Computed values

| crystal | space group | case | theory | remark | result | experiment |
|---|---|---|---|---|---|---|
| Cu8Ga2Al | C2/m | - | r2SCAN | - | plasma frequency 7.64 eV; rms Fermi velocity 10.1 ×10⁵ m/s; resistivity times mean free path 8.99 ×10⁻¹⁶ Ω m²; lowest plasma frequency 7.16 eV; highest plasma frequency 8.07 eV; resistivity times mean free path along best axis 8.40 ×10⁻¹⁶ Ω m² | - |
| MgZn4O5 | P3m1 | - | r2SCAN | signs depend on the cell's orientation | electrons' part of the Pockels coefficient (r33) -3.39 pm/V; electrons' part of the Pockels coefficient (r13) 1.24 pm/V; electrons' part of the Pockels coefficient (r51) 1.25 pm/V; electrons' part of the Pockels coefficient (r22) -0.19 pm/V | - |
| Cu2GaAlTe4 | I-4 | Si on the Ga site (Si_Ga) | HSE06 | - | transition level above valence band (+1/0) 1.17 eV; transition level below conduction band (+1/0) 0.42 eV; transition level above valence band (0/-1) 1.18 eV; transition level below conduction band (0/-1) 0.40 eV | - |
| amorphous In2O3 | - | interstitial N | HSE06 | this method missed its lab check; a learned potential made the glass; often inside a band | standard deviation over sites of the vertical level above valence band (charge -2 to -3) 0.16 eV | - |
| TaAu2Al | P63/mmc | - | EAM (force field) | doubtful: it relaxed to a cell whose proportions differ from the given one's by over 8% | elastic constant C44 13.16 GPa; Poisson's ratio (Hill average) 0.405; longitudinal speed of sound in a polycrystal 3.203 km/s; transverse speed of sound in a polycrystal 1.279 km/s; elastic Debye temperature 161.8 K | - |
| Ti4ZnAl11 | P4mm | - | r2SCAN | - | mean interband ε2 from 800 to 2500 nm 30 | - |
| Zr3Ni6Si2 | Im-3m | - | r2SCAN | - | states at the Fermi level 0.78 per eV per atom | - |
| chalcopyrite CuGaSe2 | I-42d | - | r2SCAN0 | - | bulk modulus 71 GPa | bulk modulus 71 GPa (chalcopyrite) |
| Mn6Zn2CN | P4/mmm | - | r2SCAN | - | interband ε2 (0.5 eV) 32; interband ε2 (0.75 eV) 33; interband ε2 (1 eV) 20; interband ε2 (1.25 eV) 19; interband ε2 (1.5 eV) 18; interband ε2 (2 eV) 18 | - |
| InGa4P3As2 | R3m | +1.5% uniaxial deformation along [11-20] | r2SCAN+rVV10 | - | volume 22 Å³/atom | - |
| Zr2RhCu3Al2 | P3m1 | - | r2SCAN | - | energy of formation -0.5 eV/atom | - |
| CaAu3Ga2 | P63/mmc | - | r2SCAN | - | states at the Fermi level per eV per atom of its element (Ca 3d) 0.28; states at the Fermi level per eV per atom of its element (Au 5d) 0.080; states at the Fermi level per eV per atom of its element (Ga 4s) 0.070; states at the Fermi level per eV per atom of its element (Ga 4p) 0.37 | - |
| cadmium(II) oxalate | P21/c | holes | HSE06+SOC | - | Seebeck coefficient at 600 K (doping 1e+18 per cm³) 789 μV/K; Seebeck coefficient at 600 K (doping 1e+19 per cm³) 590 μV/K; Seebeck coefficient at 600 K (doping 1e+20 per cm³) 392 μV/K; Seebeck coefficient at 600 K (doping 1e+21 per cm³) 197 μV/K | - |
| 4H-strontium manganese trioxide | - | - | HSE06 | - | calculated band gap 3.5 eV | SrMnO3 (4H hexagonal perovskite, P63/mmc): band gap 2.5 eV (film, UV-Vis transmission) |
| InTeI | P21/c | - | r2SCAN+rVV10 | - | layer electron affinity 4.05 eV; layer thickness between outermost nuclei 4.87 Å; layer spacing in the crystal 7.19 Å; shortest contact between layers 4.04 Å | - |
| KAgPo | P4/nmm | - | r2SCAN+rVV10 | - | mean electron mass 0.10 m_e | - |
| La3GaGe | Pmmn | - | r2SCAN | - | mean Bader basin volume (La) 27.9 Å³; mean Bader basin volume (Ga) 31.0 Å³; mean Bader basin volume (Ge) 32.1 Å³ | - |
| Ni7PdSi8 | P-1 | - | r2SCAN | - | elastic constant (C24) -0.5 GPa; elastic constant (C25) 0.2 GPa; elastic constant (C26) 4.6 GPa; elastic constant (C34) -0.4 GPa; elastic constant (C35) -0.1 GPa; elastic constant (C36) 9.9 GPa | - |
| Ta2V3Si | P63/mmc | - | r2SCAN | - | vibrational free energy (50 K) 38 meV/atom; vibrational free energy (100 K) 36 meV/atom; vibrational free energy (200 K) 21 meV/atom; vibrational free energy (298 K) -4 meV/atom; vibrational free energy (600 K) -123 meV/atom; vibrational free energy (1000 K) -339 meV/atom | - |
| Cd3Mn2Te5 | I-4m2 | - | r2SCAN+rVV10 | - | energy of formation -0.5 eV/atom | - |
| TlGeTe3 | P-31m | - | rev-vdW-DF2 | - | volume 32 Å³/atom | - |
| FeCo9Pd2 | P3m1 | - | HSE06 | - | energy of formation -0.1 eV/atom | - |
| bismuth(III) phosphate | P21/m | Sn on the Bi site (Sn_Bi) | r2SCAN with HSE06 band edges | further charges may be stable | zero phonon line (electron capture at charge 0) 2.95 eV; relaxation energy (electron capture at charge 0) 1.27 eV; mean phonon energy (electron capture at charge 0) 66 meV; lower bound on the Huang Rhys factor (electron capture at charge 0) 19.1; classical barrier to nonradiative capture (electron capture at charge 0) 0.56 eV; emission peak if radiative (electron capture at charge 0) 1.68 eV | - |
| Mg3RhIn3 | P63/mmc | - | r2SCAN | - | width of hyperbolic range 0.00 eV; mean interband ε2 from 800 to 2500 nm 46 | - |